Calculated properties

Ga3Al3As5Sb [Pm], neutral As vacancy (site 5 of 5), 24-atom cell, from the pure elements / PBEsol / defect formation energy 3.42 eV
NbNi₄Pt [F4̄3m] / r2SCAN / states at the Fermi level per eV per atom of its element (Nb 4d) 0.43 / states at the Fermi level per eV per atom of its element (Ni 3d) 0.54 / states at the Fermi level per eV per atom of its element (Pt 5d) 0.23
GaN/In0.1875Al0.8125N on In0.125Ga0.875N(0001) / HSE06 with spin–orbit coupling / electron barrier from the first layer into the second 0.376 eV / calculated first layer's gap 3.040 eV / calculated second layer's gap 3.666 eV
Na₄WO₅ [P1̄] / r2SCAN / calculated band gap 3.92 eV
Nb₃RuB₇ [Cmcm] / r2SCAN / unscreened plasma energy of free electrons 3.89 eV / least unscreened plasma energy over polarisations 3.46 eV / lowest plasmon 23.72 eV / plasmonic quality −ε1/ε2 at 633 nm 0.32 / sunlight absorbed by an opaque piece 35 % / daylight through a 10 nm film 18 %
hexagonal SrMnO₃ [P6₃/mmc] / r2SCAN+U / volume 11.7 Å³ per atom [measured: volume 11.64 Å³/atom (diffraction)]
melt-quenched amorphous silicon boron phosphorus oxide (B/(Si+B+P) = 0.25, P/(Si+B+P) = 0.18) / r2SCAN+rVV10 (remark: a learned potential made the glass) / harmonic heat capacity (500 K) 1.01 J/(g K) / harmonic heat capacity (600 K) 1.08 J/(g K)
Sr₅Sn₂As₆ [Pbam], Asᵢ diffusion, path: the easiest / HSE06 on a learned potential's paths / migration barrier 0.93 eV
C₆H₆CuIN₂O [P2₁/c] / r2SCAN+rVV10 / net moment 0.00 μB per atom
Mg₁₅BeSnSi₁₅As₂₄P₈ [P1], (1̄11) surface / r2SCAN (remark: may be polar) / surface energy 0.87 J/m²
CaMg2Te3 [P-3m1] / MACE-MPA-0+D3(BJ) (machine-learned potential) / energy of formation -1.11 eV per atom
CrZrF₆ [I4/mmm] / r2SCAN with spin–orbit coupling / magnetic anisotropy constant 0.58 MJ/m³ / magnetic anisotropy energy 0.51 meV per magnetic atom
CaZnPb [P63mc] / r2SCAN (remark: metallic, and in good metals electrons carry most of the heat) / bulk over shear modulus 1.33 / longitudinal sound speed 3.65 km/s / transverse sound speed 2.24 km/s / mean sound speed 2.47 km/s / Debye temperature 252 K / minimum lattice thermal conductivity 0.53 W/(m K)
C₁₉H₁₅FeNO₃ [P1̄] / r2SCAN+rVV10 / nearest neighbours (H–C) 1.08 Å / nearest neighbours (N–O) 1.23 Å / nearest neighbours (C–O) 1.24 Å / nearest neighbours (C–C) 1.34 Å / nearest neighbours (Fe–C) 2.01 Å
Sr₆SeTeS₄ [C2] / PBEsol / energy of formation -2.07 eV per atom
AlGaTe₃ [Pmm2], superlattice with 2/2 periodicity / r2SCAN / volume 35.8 Å³ per atom
CuGePSe [R3m] / PBEsol / lowest optical phonon at the zone centre (negative if imaginary) 59.80 cm⁻¹
Ba₃Ta₆Si₄O₂₆ [P6̄2m] / r2SCAN (remark: signs depend on the cell's orientation) / ions' part of the Pockels coefficient (r11) -0.37 pm/V
TiSn₂O₆ [P4₂/mnm], positive charge carriers (holes) / r2SCAN with spin–orbit coupling / highest power factor over relaxation time (300 K) 5.1 ×10¹⁰ W/(m K² s) / highest power factor over relaxation time (600 K) 13 ×10¹⁰ W/(m K² s) / highest power factor over relaxation time (900 K) 21 ×10¹⁰ W/(m K² s)
Ni₅Pd₂Cu [P4/mmm], double counting: fixed, bands: pbesol, kelvin: 600 / PBEsol+DMFT at 600 K with a fixed double counting / magnetic ions' share of the states at the poorer edge of the gap by DMFT, taken as 0 if there is no gap or a wide band sets it 0.00 %
Zr₂AgAl [I4/mmm], using the Zr₂ZnAl cell parameters / PBEsol / density of states within about 0.2 eV of the Fermi level 0.854 states/eV per atom / mean Fermi velocity 4.245 10⁵ m/s / Drude plasma energy (mean over directions) 5.072 eV / Drude plasma energy (in the basal plane) 5.532 eV / Drude plasma energy (along c) 3.995 eV / resistivity times mean free path, ρλ (mean over directions) 9.535 10⁻¹⁶ Ω m²
SrMgS₂O₈ [P3̄m1] / PBEsol / lowest optical phonon at the zone centre (negative if imaginary) -59.42 cm⁻¹ / mean electronic relative permittivity 2.566 / long-wavelength refractive index (mean over directions) 1.602 / birefringence (extraordinary less ordinary index) -0.032
TiN / the RPA on formation and cohesion (on r2SCAN's orbitals) / cohesive energy by the RPA 6.45 eV per atom [measured: cohesive energy 6.7 eV per atom (rock-salt)]
NaCoPaO₄ [Imma] / r2SCAN+U / electron mass (along b) 4.1 m_e / electron mass (along a) 31 m_e